Simulation summary

BaYNi2P2 (P-3m1)
functional: r2SCAN
imaginary part of the dielectric constant due to interband transitions at 0.5 eV: 34
imaginary part of the dielectric constant due to interband transitions at 0.75 eV: 29
imaginary part of the dielectric constant due to interband transitions at 1 eV: 14
imaginary part of the dielectric constant due to interband transitions at 1.25 eV: 15
imaginary part of the dielectric constant due to interband transitions at 1.5 eV: 17
imaginary part of the dielectric constant due to interband transitions at 2 eV: 8.7

BaV2P2 (I4/mmm), As-on-P substitution (As_{P}), sublattice concentration 1/10
functional: r²SCAN+SOC
DOS within ~0.4 eV of E_F: 0.644 states/eV per atom

barite (BaSO4)
functional: r2SCAN
V_zz(Ba): -6.25 ×10²¹ V/m²
Ba-site field-gradient asymmetry parameter: 0.94
Ba NQCC (absolute value): 35.6 MHz
Ba NQR frequency ν_NQR (highest line): 20.3 MHz
V_zz(S): -0.83 ×10²¹ V/m²
S-site field-gradient asymmetry parameter: 0.79
lab value: field gradient asymmetry = 0.68 (for S, by solid-state NMR)

Mn2ZnC (P6_3/mmc)
functional: r2SCAN
remark: the magnetic order is undecided
net spin moment: 0.00 μB/atom

Mg4Au3Ga (P4/mmm)
functional: r2SCAN
bulk modulus B: 79 GPa

malayaite (CaSnSiO5)
functional: DD-RSH-CAM
calculated electronic band gap from the dielectric-dependent range-separated hybrid DD-RSH-CAM: 7.29 eV

Ca3La6BC2Ge3 (C2/m)
functional: PBEsol
mean atomic volume: 25.5 Å³ per atom

Rh2GeSb (Pmc21), (011) surface, ending in Ge over Rh2Ge
functional: r2SCAN
E_vac − E_F: 4.79 eV

HfSi2 (P6_422)
functional: r2SCAN
bulk modulus B: 144 GPa

CoCuIn3 (P3m1)
functional: SevenNet-0 (machine-learned potential)
lowest optical phonon frequency at Γ (imaginary shown as negative): 73.23 cm^-1

K4GaBr5 (I4), (001) biaxial strain, ε = +2%
functional: PET-MAD-S 1.6 (machine-learned potential)
mean atomic volume: 36.9 Å³ per atom

FeCoB2 (Imma)
functional: MACE-MPA-0 (machine-learned potential)
Hill-averaged shear modulus G_H: 155.2 GPa
E_VRH: 388.6 GPa
polycrystalline Poisson's ratio ν (Hill average): 0.252
isotropic aggregate V_P: 8.010 km/s
polycrystalline transverse sound velocity: 4.611 km/s
θ_D from the mean sound velocity: 770.1 K